First-principles data

crystal & space group & case & theory & remark & result & measured \\
\hline
Na2LiIrBr6 & P-3m1 & - & GGA-PBEsol & - & formation energy from the elements -1.11 eV/atom & - \\
Sc3AlN4 & I4/mmm & -0.5% biaxial strain in the (001) plane & vdW-DF-cx & - & E(ε) − E(0) 0.845 meV per atom; average of the two in-plane principal stresses (tension taken as positive) -2.309 GPa & - \\
Ca2Ge7O16 & P-4b2 & missing calcium atom (v_{Ca}) & r2SCAN with HSE06 band edges & further charges may be stable & emission linewidth at room temperature for electron capture by the -1 charge state 0.74 eV & - \\
β-silver aluminium oxide & - & - & r²SCAN & - & effective electron mass in the b direction 0.34 m_0; electron m* (∥ c) 0.39 m_0; electron mass parallel to the a-axis 0.47 m_0 & - \\
KMnPu2Se4 & Cmcm & - & r2SCAN+rVV10 & - & Mn magnetic moment -4.08 Bohr magnetons; Pu magnetic moment 5.00 Bohr magnetons & - \\
Ag2Al2STeSe2 & C2 & - & B1WC & - & calculated VBM–CBM gap 2.22 eV & - \\
CuV2O6 (copper(II) metavanadate) & P-1 & ε_[001] = +1%, uniaxial & HSE & - & cell parameter a 3.588 Å; unit-cell parameter b 5.062 Å; c 6.863 Å; mass density 3.648 g/cc; average nearest-neighbor distance ⟨d_NN⟩ 1.718 Å; d_min(O–first shell) 1.628 Å & CuV2O6 (triclinic, P-1): a = 9.168, b = 3.543, c = 6.478 Å (crystal structure determination, on the paper's own axes) \\
Ge in place of Si at the interface of NiSi(100) on Si(111) & - & 0.65×10¹⁴ per cm² & r²SCAN & the contact is strongly strained; an idealized interface; this method failed its lab check & segregation energy relative to bulk silicon -0.01 eV; E_seg (relative to bulk NiSi) -0.44 eV & - \\
LiRaFeF6 & P312 & neutral native radium interstitial (Ra_{i}), 27-atom host supercell & r²SCAN & - & calculated maximum bandgap in the neighbourhood of the Fermi energy 2.324 eV; calculated occupied-unoccupied gap 0.000 eV & - \\
Ca2BiIrO6 & P2_1/c & - & r²SCAN & - & volume 13.2 Å³/atom & - \\
In0.85Si0.08Mg0.07O1.5 glass & - & - & r2SCAN+rVV10 & a learned potential made the glass & ρ 6.30 g/cc & - \\
YbPtIn2 & Cmcm & - & r²SCAN & - & EFG V_zz (In) 7.76 ×10²¹ V/m²; EFG asymmetry parameter η at the In site 0.37; magnitude of the In quadrupole coupling constant 145 MHz; position of the highest-frequency peak in the indium NQR spectrum 23.9 MHz & - \\
Sr3Al3TaSi2O14 & P321 & - & r2SCAN shifted to the HSE06 gap & - & absorption threshold for vertical transitions at α = 1 μm⁻¹ 6.46 eV; calculated absorption onset relative to the band gap 0.05 eV; absorption threshold for vertical transitions at α = 10 μm⁻¹ 6.47 eV; coefficient of direct absorption for 589 nm light 0.00 per μm; ideal PCE at 0.5 μm absorber thickness (direct transitions only) 0.0 % & - \\
Mg2TaMoO6 & P2_1/m & - & r2SCAN+U & - & separation of the two highest valence bands in the VBM spin channel 0.00 eV & - \\
L12 Ni3Si(110) deposited on hexagonal MnSb(10-10) & - & - & r2SCAN+rVV10 & - & ideal work of separation 2.95 J m-2; minimum atom–atom distance between film and substrate 2.49 Å; work function difference (film minus the substrate) 0.0689 eV & - \\
Sn0.485Ti0.515Se2 & P-3m1 & random alloy & r2SCAN+rVV10 & - & average Sn–Se bond length 2.70 Å; average Ti–Se bond length 2.58 Å & - \\
Pd2Cu2Au7 & Immm & - & r²SCAN & - & unscreened plasma frequency 6.10 eV; v_F,rms 9.08 ×10⁵ m/s; ρ_0 × λ 12.4 ×10⁻¹⁶ Ω m²; ħω_p,min 5.36 eV; plasma frequency along the direction where it is highest 6.59 eV; ρ × λ (best axis) 10.9 ×10⁻¹⁶ Ω m² & - \\
PdAgAuSn2 & P4/nmm & - & r²SCAN & - & ρλ along the worst axis 15.1 ×10⁻¹⁶ Ω m² & - \\
CuNiSe2 & P-1 & - & r²SCAN & - & bulk elastic modulus 64 GPa & - \\
Y6InSi2Se3 & C2/m & - & r2SCAN+rVV10 & - & formation energy from the elements -1.42 eV/atom & - \\
Ba2CdNpO6 & P21/c & - & HSE & - & calculated lowest direct bandgap 3.68 eV & - \\
a-Al0.7Sc0.3O1.5 in contact with GaN & - & - & r2SCAN with hybrid band edges & a learned potential made the glass; this method failed a lab check: barrier for electrons & conduction band offset (barrier for electrons) 2.31 eV & - \\
shirokshinite (KNaMg2Si4O10F2) & - & ε_[100] = -3%, uniaxial & r²SCAN & - & lowest zone-centre optic mode frequency (negative when imaginary) 78.89 cm-1; average electronic part of the relative permittivity 2.371; static refractive index n(0) averaged over directions 1.540 & - \\
tetragonal NaMgAs(001) deposited on monoclinic HfS3(001) & - & - & r2SCAN+rVV10 & - & ideal work of separation 0.492 J m-2; minimum atom–atom distance between film and substrate 2.76 Å; interface dipole potential -2.68 eV & - \\